rhombohedral ordered Cd<sub>0.2</sub>Zn<sub>0.8</sub>Se<sub>0.4</sub>Te<sub>0.6</sub> (space group No. 160), +1% [1-100] uniaxial strain by r²SCAN-L → calculated smallest direct gap 0.517 eV
orthorhombic Ag<sub>2</sub>SnS<sub>2</sub>Te (space group No. 36), +1.5% [100] uniaxial strain by r2SCAN meta-GGA → calculated smallest direct gap 0.492 eV
tetragonal GaNaTe₂ (space group P4̄m2), -0.5% biaxial strain in the (001) plane by PBE0 → calculated smallest direct gap 1.879 eV, median energy of the optical transitions 5.982 eV
Rb2HgSe2 (space group C2/m), on the lattice of Cs2HgSe2 by r²SCAN+D4 (remark: doubtful: a control may not isolate what it is meant to, or may not be quite as described) → calculated smallest direct gap 1.865 eV
tetragonal ordered Mg<sub>0.6</sub>Hg<sub>0.4</sub>Se (space group No. 119), (001) plane strained biaxially by -0.75% by DD-r²SCANH → calculated smallest direct gap 1.586 eV
monoclinic BaGeAs<sub>2</sub>O<sub>8</sub> (space group No. 12), (001) plane strained biaxially by -1.6% by HSE06 hybrid DFT → calculated smallest direct gap 5.129 eV, median energy of the optical transitions 12.40 eV
C10H2F4O2S (space group P-1), at 2 GPa by evGW@r²SCAN → calculated smallest direct gap 6.169 eV
trigonal TiAs<sub>2</sub>O<sub>6</sub>F<sub>2</sub> (space group No. 164), lattice parameters set to HfAs<sub>2</sub>O<sub>6</sub>F<sub>2</sub> values by rVV10 → calculated smallest direct gap 2.021 eV
tetragonal B<sub>2</sub>PAs (space group No. 115), pressure: 12 GPa by DFT-LDA → calculated smallest direct gap 1.263 eV
trigonal Se by QSGW → calculated smallest direct gap 2.113 eV [lab value: smallest direct gap = 1.95 eV (at an unstated temperature)]
monoclinic CsTl<sub>2</sub>InBr<sub>4</sub> (space group No. 10) by r2SCAN meta-GGA → calculated smallest direct gap 2.514 eV
rhombohedral Ga<sub>3</sub>B<sub>2</sub>NP<sub>4</sub> (space group No. 160) by HISS → calculated smallest direct gap 0.852 eV, hole mass (harmonic mean over directions) 0.309 m_e
trigonal FeC<sub>6</sub>Ge<sub>2</sub>N<sub>6</sub> (space group No. 147) by DD-RSH-CAM (remark: doubtful: the cell's symmetry or starting geometry may have kept it from a lower structure) → calculated smallest direct gap 6.676 eV
trigonal MgZn<sub>2</sub>S<sub>3</sub> (space group No. 156), ε<sub>biax</sub> = +1% in the (0001) plane, all other strains zero by optPBE-vdW → calculated smallest direct gap 2.139 eV
monoclinic Mg<sub>2</sub>V<sub>2</sub>O<sub>7</sub> (space group No. 12), ε<sub>biax</sub> = -1.5% in the (100) plane, all other strains zero by AM05 → calculated smallest direct gap 2.781 eV
tetragonal Ta<sub>4</sub>Ir<sub>5</sub>Sb<sub>5</sub> (space group No. 82) by revM11 → calculated smallest direct gap 6.494 eV